r2SCAN meta-GGA gives C₁₆H₁₇NO₆ [P-1] an electronic band gap at the r2SCAN level without SOC of 1.89 eV.

r2SCAN meta-GGA gives As12 Rh4 Sr1 [Im-3] a Drude plasma energy of 2.2 eV, a square root of the mean-square Fermi velocity of 0.26 ×10⁶ m/s, a total DOS at the Fermi level (both spins) of 0.52 per eV per atom, an electron–phonon mass-enhancement parameter λ of 0.69, a transport e-ph coupling strength (λtr) of 0.65 and a λtr-weighted median phonon energy of 18 meV.

r2SCAN meta-GGA predicts that Ga3 In3 Sn1 [P6₃/m] has an indium 5s density of states at the Fermi energy per eV per indium atom of 0.13, an indium 5p density of states at the Fermi energy per eV per indium atom of 0.25, a gallium 4s density of states at the Fermi energy per eV per gallium atom of 0.11, a gallium 4p density of states at the Fermi energy per eV per gallium atom of 0.34, a tin 5s density of states at the Fermi energy per eV per tin atom of 0.086 and a tin 5p density of states at the Fermi energy per eV per tin atom of 0.39.

r2SCAN meta-GGA gives C3 Cr2 Lu2 [C2/m] a log-log slope of magnetic moment versus volume of 4.92 and a bulk modulus −V(∂P/∂V) of 164 GPa.

r²SCAN+rVV10 predicts that Ba2MnGaSe5 [Cmc21] has a magnitude of the Ga quadrupole coupling constant of 18.0 MHz and a highest Ga NQR frequency of 8.99 MHz.

HSEsol gives Cs1 Lu1 S4 Sn1 [P-1] a high-frequency dielectric constant ε∞ of 4.48, a frequency of the lowest Γ-point optical mode of 36 cm-1 and a max. Gamma-point phonon frequency (incl. LO/TO splitting) of 336 cm-1.

r²SCAN+rVV10 gives Ag1 Cl6 Cs2 Y1 [Fm-3m] a K/μ of 2.65, a vl of 3.56 km s⁻¹, a S-wave velocity VS of 1.78 km s⁻¹, a Debye-averaged speed of sound of 2.00 km s⁻¹, a Debye temperature of 192 K and a κph,min of 0.41 W/(m K).

DFT (PBEsol) gives Bi incorporated on the Te sublattice (Bi_Te) (site 1 of 3) in a sheet of Te3 V2 (8.33% Bi) an electronic density of states near the Fermi level (within about 0.4 eV) of 0.619 states/eV per atom.

r2SCAN meta-GGA gives FeIrCuZn [I-4m2] (remark: elastically unstable) a C11 of 314 GPa, a C12 of 80.5 GPa, a C13 of 172 GPa, a C33 of 241 GPa, a C44 of 108 GPa and a C66 of -7.4 GPa.

Experimentally, unstrained AuSn4 (Aea2) has a volume of 24.84 Å³/atom (diffraction). DFT (PBEsol) gives eta-AuSn₄ [Ccce] (+1.6% uniaxial strain along [100]) a volume of 25.0 Å3/atom.

r²SCAN + spin-orbit coupling gives electrons in Cs2Pd3S4 [Fmmm] a highest power factor normalised by the relaxation time at 300 K of 25 ×10¹⁰ W/(m K² s), a highest power factor normalised by the relaxation time at 600 K of 37 ×10¹⁰ W/(m K² s) and a highest power factor normalised by the relaxation time at 900 K of 39 ×10¹⁰ W/(m K² s).

r2SCAN meta-GGA gives Ge2 Pd6 Sb1 [P-62m] a C11 of 218 GPa, a C12 of 147 GPa, a C13 of 138 GPa, a C33 of 139 GPa and a C44 of 65.0 GPa.